Calculations on Mg2Cr3VS8 (R-3m, rhombohedral) with r²SCAN yield an energy above the convex hull of 19 meV/atom, a crystal binding energy relative to isolated atoms of 4.27 eV/atom and a ρ of 3.20 g/cm^3.
With r2SCAN+U, we obtain for Li2FeV(P2O7)2 (P1, triclinic) an energy above the convex hull of 0.0 meV/atom and a ρ of 3.00 g/cm^3.
Calculations on Eu2DyNbO6 (I4/m, tetragonal) with r²SCAN (remark: 4f levels left out) yield an energy above the convex hull of 23 meV/atom, a ρ of 7.79 g/cm^3 and a total magnetic moment without the Dy 4f contribution of 14 μB per formula unit.
Calculations on Sr6N3H2Br (P-3m1, trigonal) with r²SCAN yield an energy above the convex hull of 4 meV/atom, a crystal binding energy relative to isolated atoms of 3.61 eV/atom and a ρ of 4.21 g/cm^3.
Calculations on Ba2Ta3WO12 (R-3m, rhombohedral) with r2SCAN+U yield an energy above the convex hull of 107 meV/atom and a ρ of 7.05 g/cm^3.
With r2SCAN+U+rVV10, we obtain for lithiophorite (LiMn3Al2O6(OH)6) an energy above the convex hull of 0.0 meV/atom and a ρ of 3.39 g/cm^3.
With r²SCAN, we obtain for CoAuS2 (P2/c) an energy above the convex hull of 68 meV/atom, a crystal binding energy relative to isolated atoms of 3.89 eV/atom, a ρ of 8.00 g/cm^3 and a formation energy with SOC of -0.368 eV/atom.
Calculations on Y2Mo3O12 (P-421m, tetragonal) with r²SCAN yield an energy above the convex hull of 8 meV/atom, a crystal binding energy relative to isolated atoms of 6.21 eV/atom and a ρ of 3.81 g/cm^3. Experimentally, it has a density of 4.79 g/cm³ (tetragonal).
Calculations on Sc2GeO5 (C2/c) with r²SCAN yield an energy above the convex hull of 44 meV/atom, a crystal binding energy relative to isolated atoms of 6.34 eV/atom and a ρ of 4.04 g/cm^3.
With r²SCAN, we obtain for ordered Mg0.75Zn0.25O (R-3m, rhombohedral) an energy above the convex hull of 26 meV/atom, a crystal binding energy relative to isolated atoms of 4.86 eV/atom and a ρ of 4.47 g/cm^3.
With r²SCAN, we obtain for CaCd2NpO6 (R3) an energy above the convex hull of 31 meV/atom, a crystal binding energy relative to isolated atoms of 4.99 eV/atom, a ρ of 7.03 g/cm^3 and a formation energy with SOC of -2.452 eV/atom.
With r²SCAN, we obtain for CoPaUS4 (P-1, triclinic) an energy above the convex hull of 88 meV/atom, a crystal binding energy relative to isolated atoms of 5.59 eV/atom, a ρ of 7.30 g/cm^3 and a formation energy with SOC of -1.530 eV/atom.
With r2SCAN+rVV10, we obtain for MnN2S2 (P-1, triclinic) an energy above the convex hull of 17 meV/atom, a crystal binding energy relative to isolated atoms of 4.32 eV/atom and a ρ of 2.63 g/cm^3.
Calculations on HgCoCl4 (P-42c, tetragonal) with r2SCAN+U+rVV10 yield an energy above the convex hull of 80 meV/atom, a ρ of 4.18 g/cm^3 and a formation energy with SOC of -0.834 eV/atom.
Calculations on Li2CrCl4 (C2/m, monoclinic) with r2SCAN+U yield an energy above the convex hull of 7 meV/atom and a ρ of 2.49 g/cm^3.
With r²SCAN, we obtain for TbPaGe2O8 (I-4m2, tetragonal) (remark: 4f levels left out) an energy above the convex hull of 23 meV/atom and a ρ of 6.93 g/cm^3.
With r2SCAN+U, we obtain for Ba3Ta2VO9 (P-3m1, trigonal) an energy above the convex hull of 0.0 meV/atom, a ρ of 7.82 g/cm^3 and a formation energy with SOC of -3.296 eV/atom.
With r2SCAN+U, we obtain for Cu3TiO4 (P21/c, monoclinic) an energy above the convex hull of 65 meV/atom and a ρ of 5.51 g/cm^3.
With r2SCAN+rVV10, we obtain for 4H-PbI2 (P63mc) an energy above the convex hull of 0.0 meV/atom, a crystal binding energy relative to isolated atoms of 2.74 eV/atom, a ρ of 6.02 g/cm^3 and a formation energy with SOC of -0.645 eV/atom. As measured, PbI2 (P-3m1) has a cohesive energy of 1.97 eV per atom and a formation enthalpy of -175.5 kJ/mol, or -0.6063 eV/atom (standard enthalpy quoted from a thermochemical table). As measured, PbI2 (hexagonal (brucite type), P-3m1) has a density of 6.16 g/cm³.
With r²SCAN, we obtain for Ca2AgTaO6 (P21/m) an energy above the convex hull of 63 meV/atom, a crystal binding energy relative to isolated atoms of 5.70 eV/atom, a ρ of 5.99 g/cm^3 and a formation energy with SOC of -2.496 eV/atom.
Calculations on Na3PbF6 (R3, rhombohedral) with r²SCAN yield an energy above the convex hull of 64 meV/atom, a crystal binding energy relative to isolated atoms of 3.79 eV/atom, a ρ of 4.43 g/cm^3 and a formation energy with SOC of -2.627 eV/atom.
Calculations on C4H6N4O7 (P-1, triclinic) with r2SCAN+rVV10 yield an energy above the convex hull of 616 meV/atom, a crystal binding energy relative to isolated atoms of 4.28 eV/atom and a ρ of 1.92 g/cm^3.
With r²SCAN, we obtain for B4 MgS an energy above the convex hull of 23 meV/atom, a crystal binding energy relative to isolated atoms of 3.99 eV/atom and a ρ of 2.06 g/cm^3. When MgS (Fm-3m) is measured, the cohesive energy is 4.01 eV per atom (298 K). When MgS (cubic, Fm-3m) is measured, the density is 2.68 g/cm³ (theoretical density).
With r²SCAN, we obtain for Na2TlNpS4 (P2/m) an energy above the convex hull of 96 meV/atom, a crystal binding energy relative to isolated atoms of 3.85 eV/atom, a ρ of 5.24 g/cm^3 and a formation energy with SOC of -1.285 eV/atom.
Calculations on Cd2SbCl (I-42d, tetragonal) with r2SCAN+rVV10 yield an energy above the convex hull of 103 meV/atom, a crystal binding energy relative to isolated atoms of 2.17 eV/atom, a ρ of 4.96 g/cm^3 and a formation energy with SOC of -0.472 eV/atom.
Calculations on Rb2KTl3Br6 (C2/m, monoclinic) with r2SCAN+rVV10 yield an energy above the convex hull of 23 meV/atom, a crystal binding energy relative to isolated atoms of 2.99 eV/atom, a ρ of 4.84 g/cm^3 and a formation energy with SOC of -1.401 eV/atom.
Calculations on Hf3TeBr7 (Cm, monoclinic) with r2SCAN+rVV10 yield an energy above the convex hull of 18 meV/atom, a crystal binding energy relative to isolated atoms of 4.38 eV/atom and a formation energy with SOC of -1.382 eV/atom.
Calculations on Nd4Al2O9 (P21/c) with r²SCAN (remark: 4f levels left out) yield an energy above the convex hull of 23 meV/atom and a ρ of 5.68 g/cm^3.
Calculations on SOF2 (P21/c, monoclinic) with r2SCAN+rVV10 yield an energy above the convex hull of 0.0 meV/atom, a crystal binding energy relative to isolated atoms of 3.58 eV/atom and a ρ of 2.40 g/cm^3.
With r2SCAN+rVV10, we obtain for C32H36FeN4 (P-1, triclinic) an energy above the convex hull of 121 meV/atom, a crystal binding energy relative to isolated atoms of 4.93 eV/atom and a ρ of 1.46 g/cm^3.
With r2SCAN+rVV10, we obtain for SrLaPSe (R3m) an energy above the convex hull of 65 meV/atom, a crystal binding energy relative to isolated atoms of 5.14 eV/atom and a ρ of 4.78 g/cm^3.
With r2SCAN+rVV10, we obtain for Ce2SeCl2F2 (R-3m, rhombohedral) an energy above the convex hull of 20 meV/atom, a crystal binding energy relative to isolated atoms of 5.53 eV/atom and a ρ of 5.04 g/cm^3.